Calculated properties

Q: What does r²SCAN give for Rb3AgSe2 (R-3c)?
A: The theoretical smallest valence-to-conduction band separation at the same k-point is 2.30 eV.

Task: estimate the PBE result for GdAlO3 (Imma).
Answer: theoretical smallest valence-to-conduction band separation at the same k-point 3.13 eV
When GdAlO3 (Pnma) is measured, the optical gap is 7.08 eV (host exciton energy).

Task: estimate the HSE06 result for Pa2CdAs4 (I-42d).
Answer: theoretical smallest valence-to-conduction band separation at the same k-point 0.84 eV

Q: What does HSE06 give for Cs2ZrI3Cl3 (R3m)?
A: The theoretical smallest valence-to-conduction band separation at the same k-point is 3.02 eV.